Computed values

orthorhombic Zn₂AgSrGe [No. 44]
functional: r2SCAN meta-GGA
position of the reflectivity dip: 500 nm
minimum reflectance of the dip: 49 %

orthorhombic MgSb [No. 61]
functional: r²SCAN+rVV10
me*[100]: 0.27 m_e
electron effective mass me* along the b direction: 0.36 m_e
electron effective mass me* along the c direction: 0.41 m_e

orthorhombic Ga₆Ba₂O₁₁ [No. 58], point defect K_Ba, Wyckoff site 4g, x = 0.03, y = 0.15, z = 0
functional: HSE06 hybrid DFT
remark: further charges may be stable
(0/-) thermodynamic transition level above the valence band edge: 0.74 eV
(0/-) thermodynamic transition level below the conduction band edge: 3.79 eV

orthorhombic calcium hydrogen difluoride [No. 70]
functional: r2SCAN meta-GGA
vibrational free energy F_vib at T = 50 K: 103 meV per atom
vibrational free energy F_vib at T = 100 K: 101 meV per atom
vibrational free energy F_vib at T = 200 K: 91 meV per atom
vibrational free energy F_vib at T = 298 K: 75 meV per atom
vibrational free energy F_vib at T = 600 K: -6 meV per atom
vibrational free energy F_vib at T = 1000 K: -162 meV per atom

orthorhombic Ir₃W₂V [No. 47]
functional: r2SCAN meta-GGA
partial DOS of V 3d states at EF per eV and V atom: 0.99
partial DOS of W 5d states at EF per eV and W atom: 0.54
partial DOS of Ir 5d states at EF per eV and Ir atom: 0.34

ZrRh₃(100) (Pm3̄m) with an Al(100) (Fm3̄m) overlayer, lattice match 2
functional: r²SCAN+rVV10
work of separation per unit area: 6.19 J/m^2
shortest interatomic distance across the interface: 2.50 angstrom
work function difference (Al minus ZrRh₃): -0.557 eV

tetragonal Au₃Ni [No. 123]
functional: r2SCAN meta-GGA
average interband ε₂ between 800 and 2500 nm: 73

orthorhombic Ga₂Sr₂O₅ [No. 61]
functional: r2SCAN meta-GGA
conduction-band density-of-states effective mass: 0.37 m_e
effective density of states in the conduction band at room temperature: 5.6e+18 per cm³
ΔE to next CB: 1.32 eV
effective hole mass: 5.9 m_e
valence-band density-of-states effective mass: 8.2 m_e
effective density of states for holes at room temperature: 5.9e+20 per cm³

tetragonal Rh₃Ni₄ [No. 139]
functional: r2SCAN meta-GGA
plasma frequency: 6.36 eV
vF,rms: 4.39 ×10⁵ m/s
ρ0 × λ: 5.98 ×10⁻¹⁶ Ω m²
lowest Drude plasma frequency: 5.01 eV
maximum Drude plasma frequency: 6.94 eV
ρ × λ (best axis): 4.96 ×10⁻¹⁶ Ω m²

tetragonal Ba₅OSe₄ [No. 79], n-type conduction
functional: HSE06 with spin–orbit coupling
Seebeck coefficient at room temperature and a carrier concentration of 1e+18 cm⁻³: -495 uV/K
Seebeck coefficient at room temperature and a carrier concentration of 1e+19 cm⁻³: -305 uV/K
Seebeck coefficient at room temperature and a carrier concentration of 1e+20 cm⁻³: -145 uV/K
Seebeck coefficient at room temperature and a carrier concentration of 1e+21 cm⁻³: -32 uV/K

Ca3Ti2O7 [Cmc21], O vacancy, site 4a at 0 0.32 0.55, in the growth that favours it most
functional: r²SCAN with HSE06 band edges
remark: further charges may be stable
formation energy E_f of the defect with charge +2 for a Fermi level at the top of the valence band: -7.07 eV
formation energy E_f of the defect with charge +1 for a Fermi level at the top of the valence band: -3.02 eV
formation energy E_f of the defect with charge 0 for a Fermi level at the top of the valence band: 1.04 eV

rhombohedral TiScFe₂O₆ [No. 146]
functional: HSE06 hybrid DFT
calculated min. direct gap: 2.55 eV

orthorhombic HfAgScSe₄ [No. 74]
functional: HSE06 hybrid DFT
calculated bandgap: 1.1 eV

orthorhombic In₂Ca₃O₆ [No. 26]
functional: r2SCAN meta-GGA
conduction-band density-of-states effective mass: 0.37 m_e
effective density of states in the conduction band at room temperature: 5.8e+18 per cm³
ΔE to next CB: 0.54 eV
effective hole mass: 4.1 m_e
valence-band density-of-states effective mass: 6.9 m_e
effective density of states for holes at room temperature: 4.5e+20 per cm³

rutile tin dioxide [No. 136], point defect H_O, growth conditions giving the lowest defect formation energy
functional: r²SCAN with HSE06 band edges
remark: further charges may be stable
E_form (EF at midgap): 0.63 eV

LiTlNpSe3 [Cmcm]
functional: r²SCAN+rVV10 shifted to the HSE06 gap
long-wavelength limit of the optical refractive index n∞: 2.63
optical permittivity ε_opt: 6.91
n at 589 nm: 3.01
Δn (long-wavelength limit): 0.187
optical birefringence at 589 nm: 0.330
direct absorption edge (α = 1 μm⁻¹): 2.08 eV

orthorhombic SnAg₂Cu₃ [No. 38], under uniaxial strain of +1.2% in the [100] direction
functional: r2SCAN meta-GGA
longest center-to-vertex distance in the Cu coordination polyhedron: 2.998 angstrom
average transverse strain: -0.499 %

Sr6V9O2S22 [P-1]
functional: r2SCAN meta-GGA
fully spin-polarised energy range at the top of the valence band: 0.27 eV
opposite-spin CBM relative to the overall CBM: 0.41 eV

tetragonal URb₃F₈ [No. 139]
functional: r²SCAN+U
energy above hull (E_hull): 0.0 meV per atom
theoretical density: 4.65 g/cm^3

MnPd4Al [C2/m]
functional: r2SCAN meta-GGA
highest spin moment in any atom-centred sphere: 4.06 μB

AgGaSSe [I212121], on the lattice of AgInSSe
functional: GW (G0W0@r²SCAN)
calculated direct gap Eg,dir: 1.466 eV
experiment: AgGaSSe (alloy, I-42d): band gap 2.33 eV (nanostructure, UV-vis absorption edge extrapolation)

trigonal RhCoAcO₆ [No. 149]
functional: r²SCAN+U
ab-plane hole mass: 1.8 m_e
effective hole mass along the crystallographic c axis: 28 m_e

monoclinic Rh₃SrO₆ [No. 11]
functional: r2SCAN meta-GGA
theoretical density: 5.87 g/cm^3
E_hull (compound itself excluded from the hull): 39 meV per atom
atomization energy per atom: 4.90 eV atom⁻¹
N(EF): 0.21 per eV per atom

Ca2MgIr3Ga4 [P-4m2]
functional: r2SCAN meta-GGA
lightness (L*): 82
a*: 0.00
b* (CIELAB color): 3
C*: 3